DFT results

Ba2Pu2O7 [Imma, no. 74]
functional: r2SCAN meta-GGA
electron density of states mass: 19 m_e
effective density of conduction states at 300 K: 2.1e+21 per cm³
distance to the next conduction band of its spin: 0.05 eV
hole mass: 8.3 m_e
hole density of states mass: 7.8 m_e
effective density of valence states at 300 K: 5.5e+20 per cm³

changoite (Na2Zn(SO4)2·4H2O)
functional: r2SCAN meta-GGA
electrons per atom (filled shells, Zn 3d): 10
band centre from the valence band top (filled shells, Zn 3d): -3.57 eV
electrons per atom (filled shells, H 1s): 0.4
band centre from the valence band top (filled shells, H 1s): -6.99 eV
electrons per atom (filled shells, S 3p): 1.2
band centre from the valence band top (filled shells, S 3p): -5.76 eV

Mg8Mn3O11(10-122) surface [R-3m, no. 166]
functional: HSE06, as a correction to r2SCAN+U+rVV10
surface ionisation energy by HSE06: 4.54 eV
surface electron affinity by HSE06 at the most stable face: 0.39 eV

Sr2FeZrO6 [P4/mmm, no. 123]
functional: HSE06 hybrid DFT
sizes of the largest moments within atomic spheres (Fe): 3.44 μB

aluminum arsenide, -0.5% biaxial strain in the (111) plane
functional: r2SCAN meta-GGA
volume: 23 Å³ per atom
measured: unstrained AlAs (F-43m): volume = 22.67 Å³/atom (diffraction)

Nb2Ir2GaSb [I-42d, no. 122], Nb vacancy (V_Nb)
functional: HSE06 hybrid DFT
remark: further charges may be stable
transition level above valence band (+1/0): 0.55 eV
transition level below conduction band (+1/0): 0.43 eV
transition level above valence band (0/-2): 0.58 eV
transition level below conduction band (0/-2): 0.39 eV
transition level above valence band (-2/-3): 0.74 eV
transition level below conduction band (-2/-3): 0.23 eV

TiMo [Pmmn, no. 59]
functional: DFT (PBEsol)
lattice constant a: 3.135 Å
lattice constant b: 4.428 Å
lattice constant c: 9.033 Å
density: 7.619 g/cm³
mean distance to the nearest neighbour: 2.655 Å

Pd3Sn2As [Cmc21, no. 36]
functional: r2SCAN meta-GGA
electrons per atom (filled shells, As 4s): 1.7
band centre from the Fermi level (filled shells, As 4s): -11.71 eV
electrons per atom (filled shells, As 4p): 3.5
band centre from the Fermi level (filled shells, As 4p): -4.16 eV